PET-OMAD-S (machine-learned potential) run on IrSnTe4 (C2/m), +4.5% uniaxial strain along [001] (remark: without LO-TO splitting) finished: top optical phonon = 164 cm⁻¹
hybrid DFT (HSE06) run on CaSn2S3 (P-3m1) (remark: without LO-TO splitting) finished: top optical phonon = 263 cm⁻¹
DFT (r2SCAN) run on wurtzite GaAs (P63mc), +6.75% shear strain between [0001] and [11-20] (remark: without LO-TO splitting) finished: top optical phonon = 267 cm⁻¹ [expt.: GaAs (P63mc): highest zone-centre phonon 267 cm⁻¹ (nanostructure, Raman scattering at room temperature)]
DFT (r2SCAN) run on CuGaF5 (Immm) (remark: has imaginary modes; without LO-TO splitting) finished: top optical phonon = 668 cm⁻¹